DFT results

Q: What does r2SCAN give for Rb3 Sb1 Se3 (P2₁3, cubic)?
A: The volume is 38.3 Å³ per atom.
In the lab, it shows a volume of 37.37 Å³/atom (diffraction).

Q: What does r2SCAN with HSE06 band edges give for interstitial H in LaGaOS2 (Pbcm) (in the growth that favours it most)?
A: The formation energy with Fermi level at valence band top (charge +1) is 0.25 eV, the formation energy with Fermi level at valence band top (charge 0) is 2.88 eV and the formation energy with Fermi level at valence band top (charge -1) is 4.19 eV.

Q: What does r2SCAN with HSE06 band edges give for Si on the Zr site in O6 Si2 Zr1 (C2/c, monoclinic) (remark: further charges may be stable)?
A: The emission width at 300 K (electron capture at charge +1) is 0.90 eV.

Task: estimate the PBEsol result for Br3 Na1 (P1̄, triclinic) (remark: doubtful: it relaxed to a cell whose proportions differ from the given one's by over 8%).
Answer: lowest optical phonon at the zone centre (negative if imaginary) 22.79 cm⁻¹, mean electronic relative permittivity 6.092 and long-wavelength refractive index (mean over directions) 2.468

Task: estimate the r2SCAN, with independent particles result for ZnBiAs (P1) (gap: HSE06).
Answer: thickness for an optical density of 3 at 193 nm 54 nm, film's refractive index n at 193 nm 0.89 and film's extinction coefficient k at 193 nm 2.10

Q: What does r2SCAN give for Al2 Au1 Ca1 (Cmcm, orthorhombic)?
A: The nearest neighbours (Au–Al) is 2.63 Å and the nearest neighbours (Ca–Au) is 2.95 Å.

Q: What does r2SCAN give for Ir1 V5 (Cmmm, orthorhombic)?
A: The unscreened plasma energy of free electrons is 5.24 eV, the least unscreened plasma energy over polarisations is 4.86 eV, the lowest plasmon is 10.82 eV, the plasmonic quality −ε1/ε2 at 633 nm is 0.17, the sunlight absorbed by an opaque piece is 36 % and the daylight through a 10 nm film is 16 %.

Task: estimate the WC result for Fe1 Rh2 Ti3 (P4/mmm, tetragonal) (remark: doubtful).
Answer: density of states within about 0.2 eV of the Fermi level 0.902 states/eV per atom